formula & symmetry & system & expt. & theory & remark & result \\
\hline
largely disordered La3Hf on amorphous ZrO2 with 2 O/nm² between them & - & - & - & r2SCAN with HSE06 band edges & a learned potential made the glass; doubtful & hole barrier height 4.364 eV \\
Be2Te7Cl6 & Pnnm & interstitial H, in the growth that favours it most & - & r2SCAN+rVV10 with HSE06 band edges & - & defect formation energy ΔH$_{D}$,q (q = +1, E$_{F}$ = E$_{V}$) 0.40 eV; defect formation energy ΔH$_{D}$,q (q = 0, E$_{F}$ = E$_{V}$) 1.38 eV; defect formation energy ΔH$_{D}$,q (q = -1, E$_{F}$ = E$_{V}$) 2.49 eV \\
Cu3Mn4S8 & Cm & - & - & DFT (r2SCAN) & - & shear elastic modulus 29.3 GPa; E 76.9 GPa; Poisson coefficient 0.31; theoretical density 4.17 g/cm³; bulk modulus −V(∂P/∂V) 66.1 GPa; universal anisotropy index A^U 0.58 \\
NaLa2OsO6 & P21/c & - & Curie-Weiss temperature -74 K (from the magnetic susceptibility) & DFT (r2SCAN) & - & paramagnetic Curie–Weiss temperature -67 K \\
CaTi$_{2}$O$_{2}$(PO$_{4}$)$_{2}$ & Fdd2 & - & - & DFT (r2SCAN) & - & cell volume per atom 11 Å3/atom \\
TiPtAl & P63/mmc & - & - & DFT (r2SCAN) & - & cell volume per atom 15 Å3/atom \\
C14H17ClN2 & P-1 & - & - & r2SCAN+rVV10 & - & shear elastic modulus 6.1 GPa; E 15.8 GPa; Poisson coefficient 0.31; theoretical density 1.36 g/cm³; bulk modulus −V(∂P/∂V) 13.1 GPa; universal anisotropy index A^U 2.2 \\
cubic SrO(100) on top of cubic BeTe(100) & - & - & - & r2SCAN+rVV10 & - & work of separation (WoS) 1.41 J/m^2; shortest interfacial contact distance 1.51 Å; interfacial dipole -4.19 eV \\
(C$_{4}$H$_{8}$N$_{10}$)Cl$_{2}$·2H$_{2}$O & P$\bar{1}$ & - & - & r2SCAN+rVV10 & - & H–O nearest-neighbor distance 0.98 Å; H–N nearest-neighbor distance 1.02 Å; C–H nearest-neighbor distance 1.08 Å; first-neighbor distance r(N–N) 1.25 Å; C–N nearest-neighbor distance 1.29 Å; H–Cl nearest-neighbor distance 2.15 Å \\
La$_{3}$AsSe$_{3}$ & R3c & neutral missing Se atom, Se-rich & - & DFT (r2SCAN) & - & ΔE$_{f}$ 4.3 eV \\
Zr$_{2}$WNi & P4/mmm & - & - & DFT (r2SCAN) & - & V$_{zz}$(Ni) -3.04 ×10²¹ V/m²; η$_{Q}$(Ni) 0.00; modulus of the nickel nuclear quadrupole coupling e²Qq/h 11.9 MHz; highest zero-field quadrupole resonance frequency of the Ni nuclei 5.96 MHz \\
W$_{7}$Co$_{6}$ & R$\bar{3}$m & - & - & DFT (r2SCAN) & - & V$_{zz}$(Co) 1.65 ×10²¹ V/m²; η$_{Q}$(Co) 0.08; modulus of the cobalt nuclear quadrupole coupling e²Qq/h 16.7 MHz; highest zero-field quadrupole resonance frequency of the Co nuclei 3.58 MHz \\